{"compound": "Sr2La2MgTi3O12", "space_group": "P1", "method": "DFT-r2SCAN", "clamped-ion dielectric permittivity ε(∞)": 5.11, "ionic dielectric constant ε_ion": 106, "refractive index": 2.26, "optical birefringence": 0.032, "below-gap reflectance": 0.149, "high-frequency polarizability α∞ [Å³ per formula unit]": 33.3}
{"compound": "CuCo", "space_group": "Pmma", "method": "DFT-PBEsol", "net magnetization [Bohr magnetons per atom]": 0.8}
{"compound": "CH2ClI", "space_group": "Pna21", "system": "under biaxial strain of +1% in the (001) plane", "method": "HSE06+D3(BJ)", "volume [Å³ per atom]": 20, "lab value": "unstrained CH2ClI (Pna21): volume 20.71 Å³/atom (180 K, diffraction)"}
{"compound": "GeSi7", "space_group": "P-43m", "system": "phosphorus-on-germanium substitution (P_Ge), at the chemical potential limit most favorable to the defect", "method": "r2SCAN with HSE06 band edges", "defect formation energy E^f for a mid-gap Fermi level [eV]": 0.17}
{"compound": "orthorhombic Sr2Ge", "system": "absolute temperature 600 K", "method": "DFT-r2SCAN", "size of cubic forces relative to harmonic forces in per cent for classical thermal motion": 26, "percentage contribution of four-phonon processes to the scattering of heat-carrying phonons": 16, "coherence contribution to lattice thermal conductivity in percent": 34}
{"compound": "GeSiS4", "space_group": "I-4", "method": "DFT-r2SCAN", "enthalpy of formation [eV/atom]": -0.6}
{"compound": "a-Zr0.65Ta0.35O2.17", "method": "DFT-r2SCAN", "remark": "a learned potential made the glass", "low-frequency dielectric constant": 22.474}
{"compound": "ZrVIr", "space_group": "Imma", "method": "DFT-r2SCAN", "density of states within about 0.2 eV of the Fermi energy [states/eV per atom]": 0.684, "free-carrier plasma energy averaged over all directions [eV]": 4.028, "direction-averaged ρλ [10⁻¹⁶ Ω m²]": 12.54}
{"compound": "Th2Zr2Ir", "space_group": "I4/mmm", "method": "DFT-r2SCAN", "enthalpy of formation [eV/atom]": -0.2}
{"compound": "Y2P", "space_group": "R-3m", "method": "r2SCAN+rVV10", "Im ε_inter at ħω = 3 eV": 7.9, "Im ε_inter at ħω = 5 eV": 7.6}
{"compound": "K2PbHgI4", "space_group": "C2/m", "method": "r2SCAN shifted to the HSE06 gap+SOC", "calculated energy difference ΔE (absorption onset minus band gap) [eV]": 0.07, "photon energy hν at the 10 per micron onset of direct absorption [eV]": 2.96, "589 nm absorption coefficient due to k-conserving transitions [per μm]": 0.00, "ideal solar conversion efficiency of a 0.5 micron thick PV cell without phonon-assisted absorption [%]": 12.7}
{"compound": "Ba3ZnTa2O9", "space_group": "P-3m1", "system": "conduction electrons", "method": "HSE06+SOC", "highest power factor normalised by the relaxation time at 300 K with a Seebeck coefficient of magnitude no less than 100 microvolts per K [×10¹⁰ W/(m K² s)]": 4.5}
{"compound": "Pb4SeBr6", "space_group": "Imm2", "method": "r2SCAN+rVV10", "remark": "has imaginary modes", "phonon ω_min (imaginary modes negative) [cm⁻¹]": -30, "highest lattice vibrational frequency [cm⁻¹]": 203, "maximum ωLO(Γ) [cm⁻¹]": 203}
{"compound": "C10H12S4", "space_group": "P-1", "method": "r2SCAN+rVV10", "ΔE(VB1–VB2) [eV]": 1.62}
{"compound": "InGa4P2As3", "space_group": "R3m", "system": "under 3 GPa", "method": "PET-OMAD-S (machine-learned potential)", "softest optical mode frequency at q = 0 (negative if unstable) [cm⁻¹]": 36.78}
{"compound": "La2PbO5", "space_group": "Pbam", "method": "HISS", "volume [Å³ per atom]": 14}
{"compound": "Sc5NiZn4", "space_group": "P4/mmm", "method": "DFT-r2SCAN", "volume [Å³ per atom]": 18}
{"compound": "Ag2In2TeSe3", "space_group": "C2", "system": "fluorine-on-selenium substitution (F_Se), 4c site at fractional coordinates (0.25, 0.27, 0.74), growth optimized for forming this defect", "method": "r2SCAN+rVV10 with HSE06 band edges", "energy of formation for net charge +1 with the electron chemical potential at the VBM [eV]": 0.66, "energy of formation for net charge 0 with the electron chemical potential at the VBM [eV]": 1.57, "energy of formation for net charge -1 with the electron chemical potential at the VBM [eV]": 2.68}
{"compound": "Cs2CeSe2I2", "space_group": "I4/mmm", "method": "r2SCAN+rVV10", "enthalpy of formation [eV/atom]": -1.7}
{"compound": "NiS2", "space_group": "P-3m1", "method": "r2SCAN+D3(BJ)", "K0 [GPa]": 63, "lab value": "NiS2 (vaesite, Pa-3): bulk modulus 109 GPa (isothermal, linear P-V fit to 4 GPa, static compression)"}
{"compound": "BaSn2S5", "space_group": "Pccn", "method": "DFT-r2SCAN", "largest eigenvalue of κ_lat (r2SCAN, phonon BTE, T = 300 K) [W/m·K]": 2.04}
{"compound": "RhSi2O(PO4)3", "space_group": "P321", "method": "DFT-r2SCAN", "remark": "signs depend on the cell's orientation", "electronic part of the linear electro-optic coefficient r11 [pm/V]": 0.04, "electronic part of the linear electro-optic coefficient r41 [pm/V]": 0.00}
{"compound": "V2CrB2", "space_group": "P4/mbm", "method": "DFT-r2SCAN", "Im ε_inter at ħω = 0.5 eV": 60, "Im ε_inter at ħω = 0.75 eV": 57, "Im ε_inter at ħω = 1 eV": 52, "Im ε_inter at ħω = 1.25 eV": 41, "Im ε_inter at ħω = 1.5 eV": 31, "Im ε_inter at ħω = 2 eV": 25}
{"compound": "FeNi9Cu2", "space_group": "P4/mmm", "method": "DFT-r2SCAN", "mean Bader atomic volume of iron [Å³]": 9.9, "mean Bader atomic volume of nickel [Å³]": 10.9, "mean Bader atomic volume of copper [Å³]": 10.5}
{"compound": "C18H24Au2Cl2N8P2", "space_group": "P-1", "method": "r2SCAN+rVV10", "elastic constant C11 [GPa]": 19.5, "elastic constant C12 [GPa]": 8.5, "elastic constant C13 [GPa]": 9.0, "elastic constant C22 [GPa]": 15.9, "elastic constant C23 [GPa]": 12.9, "elastic constant C33 [GPa]": 17.9}
{"compound": "ilmenite-type MgGeO3", "system": "iron-on-magnesium substitution (Fe_Mg)", "method": "r2SCAN with HSE06 band edges", "E_CBM - E(3+/2+) [eV]": 5.14, "E(2+/1+) - E_VBM [eV]": 0.93, "E_CBM - E(2+/1+) [eV]": 5.01, "E(1+/0) - E_VBM [eV]": 3.48, "E_CBM - E(1+/0) [eV]": 2.45}
{"compound": "SrNb2O6", "space_group": "P21/c", "system": "Nb vacancy, site 4e at 0.48 0.03 0.36", "method": "r2SCAN with HSE06 band edges", "PL band width W(300 K) for hole capture by the -1 state [eV]": 0.72}
{"compound": "SrLaNpO6", "space_group": "P-31c", "method": "DFT-r2SCAN", "energy above the convex hull [meV atom⁻¹]": 129, "cohesive energy [eV/atom]": 6.12, "D_calc [g/cm3]": 6.32, "spin-orbit-corrected formation energy per atom [eV/atom]": -3.156}
{"compound": "MgRhCd", "space_group": "P21/c", "method": "DFT-r2SCAN", "net magnetization [Bohr magnetons per atom]": 0.0}
{"compound": "Gd3Cu3Sb4", "space_group": "I-43d", "system": "neutral missing gadolinium atom (v_Gd), 40-atom host supercell, chemical potentials taken from the elemental phases", "method": "MACE-MPA-0 (machine-learned potential)", "energy of formation [eV]": 3.3}
{"compound": "PtO2(010) grown on ZnTe(110)", "method": "r2SCAN+rVV10 with HSE06 band edges", "band offset VBM(film) − VBM(substrate) [eV]": -1.06, "band offset CBM(film) − CBM(substrate) [eV]": -0.982}
{"compound": "ScZrW4", "space_group": "F-43m", "method": "PET-OMAD-S (machine-learned potential)", "softest optical mode frequency at q = 0 (negative if unstable) [cm⁻¹]": 139.8}